Simulation summary

Within DFT-r2SCAN, monoclinic RbPbTaO4 [#11] is found to have an energy above the hull (EAH) of 112 meV per atom, a cohesion energy of 5.56 eV atom⁻¹, a mass per unit volume of 5.74 g/cm3 and an energy of formation including the spin-orbit interaction of -2.252 eV atom⁻¹. K2PbF2I4 [I4/mmm] was studied in r2SCANh, where its theoretical smallest direct gap equals 1.221 eV. Within DFT-HSE06, a (100) slab of orthorhombic HgCd2S3 [#36] (outermost layer HgS, subsurface CdS, from the bulk band edges) is found to have a surface electron affinity χ of 4.31 eV. monoclinic Sc4AgIn [#12] was studied in DFT-r2SCAN, where its plasma energy equals 3.26 eV, its root mean square (RMS) electron velocity on the Fermi surface equals 4.39 ×10⁵ m/s, its resistivity–mean free path product (ρλ) equals 21.5 ×10⁻¹⁶ Ω m², its smallest principal plasma frequency equals 2.26 eV, its max. plasma freq. equals 4.22 eV and its best-axis ρλ equals 13.2 ×10⁻¹⁶ Ω m². tetragonal WFeRhPt [#119] was studied in r2SCAN + spin-orbit coupling, where its orbital moment of Pt for a-axis magnetisation equals 0.011 μB. As measured, BaZnO2 (P3121) at ambient pressure has a volume of 16.84 Å³/atom (diffraction). Within rigid-ion Morse (force field), orthorhombic BaZnO2 (barium zincate) [#63] (pressurized to 15 GPa) is found to have a mean atomic volume of 13.6 A^3/atom. Within r2SCAN+rVV10 shifted to the HSE06 gap, triclinic C22H28CoN2O10 [#2] is found to have a refractive index n (λ → ∞) of 1.71, an ion-clamped dielectric constant of 2.91, a refractive index n (λ = 589 nm) of 1.75, a birefringence in the long-wavelength limit of 0.415, a birefringence at 589 nm of 0.465 and a Vd of 20. Within DFT-r2SCAN, amorphous Ti55La27Nb18 (remark: a learned potential made the glass; the alloy has partly unmixed) is found to have a dens. of 5.87 g/cm3. tetragonal YSc2Rh3 [#123] was studied in DFT-r2SCAN, where its wavelength of the dip in reflectivity equals 420 nm and its reflectivity at the dip equals 30 %. Free carriers (electrons) in trigonal AgVTeO6 [#163] was studied in HSE06 + spin-orbit coupling, where its 900 K Seebeck coefficient when doped to 1e+18 carriers per cubic centimeter equals -544 μV K⁻¹, its 900 K Seebeck coefficient when doped to 1e+19 carriers per cubic centimeter equals -478 μV K⁻¹, its 900 K Seebeck coefficient when doped to 1e+20 carriers per cubic centimeter equals -284 μV K⁻¹ and its 900 K Seebeck coefficient when doped to 1e+21 carriers per cubic centimeter equals -103 μV K⁻¹. Within DFT (LDA), a two-dimensional crystal of trigonal Si2Te3 (silicon telluride) [#162] (3 ML) is found to have a vacuum work function of 4.84 eV. orthorhombic Na3P11 [#60] was studied in DFT-r2SCAN, where its mh* along c equals 2.9 mₑ, its effective mass of holes in the b direction equals 5.8 mₑ and its hole eff. mass (a direction) equals 7.1 mₑ. Within DFT-PBEsol, MgIrLi2 [I4/mmm] is found to have a lowest zone-center optical phonon frequency (negative if imaginary) of 133.2 cm^-1. kesterite Cu2ZnGeTe4 (+2% strain along [100], no Poisson relaxation) was studied in DFT-r2SCAN, where its mean nearest-neighbour distance equals 2.597 Å, its minimum first-shell coordination distance d_min of Te equals 2.571 Å and its maximum first-shell Te–neighbour separation r_max equals 2.661 Å. the Fm-3m platinum(111)/P63/mmc erbium(0001) interface was studied in r2SCAN+rVV10, where its work of separation (WoS) equals 5.48 J/m2, its minimum interfacial distance equals 2.62 Å and its contact potential difference V_CPD equals 2.35 eV. Within r2SCAN+rVV10, the rhodium(100)/1L-arsenene contact (remark: the sheet didn't stay whole) is found to have an unrelaxed interfacial cleavage energy of 2.725 J/m2, an interlayer spacing at the contact of 2.027 Å, a WF of the contact of 5.194 eV and a shift of the vacuum level caused by the 2D overlayer of -0.548 eV. Within r2SCAN+rVV10, C11H7ClFN3O [Cc] is found to have a n(C 2p) per atom summed over filled states of 2.6, a barycentre of the filled part of the C 2p band referenced to the valence band edge Ev of -5.41 eV, a n(H 1s) per atom summed over filled states of 0.6, a barycentre of the filled part of the H 1s band referenced to the valence band edge Ev of -6.39 eV, a n(O 2p) per atom summed over filled states of 4.6 and a barycentre of the filled part of the O 2p band referenced to the valence band edge Ev of -3.30 eV. rhombohedral ZrHSeCl [#160] was studied in r2SCAN+rVV10, where its electron effective mass for density of states calculations equals 4.5 mₑ, its electron effective density of states (Nc) at 300 K equals 2.4e+20 per cm³, its splitting between the lowest and second-lowest conduction bands equals 0.21 eV, its hole effective mass mh* equals 0.77 mₑ, its hole DOS effective mass equals 4.0 mₑ and its effective density of states for holes at T = 300 K equals 2e+20 per cm³. Within DFT-r2SCAN, monoclinic Fe5Ga [#12] is found to have a spontaneous magnetization of 2.05 T and a Fermi-level spin polarization of -18 %. C7H16N2O9 [P21212] was studied in DFT-HSE06, where its theoretical direct band gap equals 5.32 eV and its theoretical SOC-corrected band gap equals 5.15 eV. Within r2SCAN+rVV10, C6H6CuN2O4 [C2/c] is found to have a per-axis rms displacement of Cu atoms from equilibrium at 298 K of 0.112 Å, a per-axis rms displacement of C atoms from equilibrium at 298 K of 0.134 Å, a per-axis rms displacement of O atoms from equilibrium at 298 K of 0.145 Å, a per-axis rms displacement of N atoms from equilibrium at 298 K of 0.125 Å and a per-axis rms displacement of H atoms from equilibrium at 298 K of 0.216 Å. A (110) slab of cubic CuNbF6 [#225] (outermost layer 2 F, subsurface CuNbF2, from the bulk band edges) was studied in DFT-r2SCAN, where its surface electron affinity χ equals 4.41 eV. tetragonal Rb2MgH4 [#139] (at the lattice parameters of Cs2MgH4) was studied in DFT-r2SCAN, where its mean nearest-neighbour distance equals 2.314 Å and its avg. NN distance at the Rb site (9 neighbors) equals 3.042 Å. The (0001) surface of Rb3Nb2Br9 [P63/mmc] (ending in Rb over 3 Br, from the bulk band edges) was studied in r2SCAN+rVV10, where its VBM depth below vacuum equals 4.50 eV.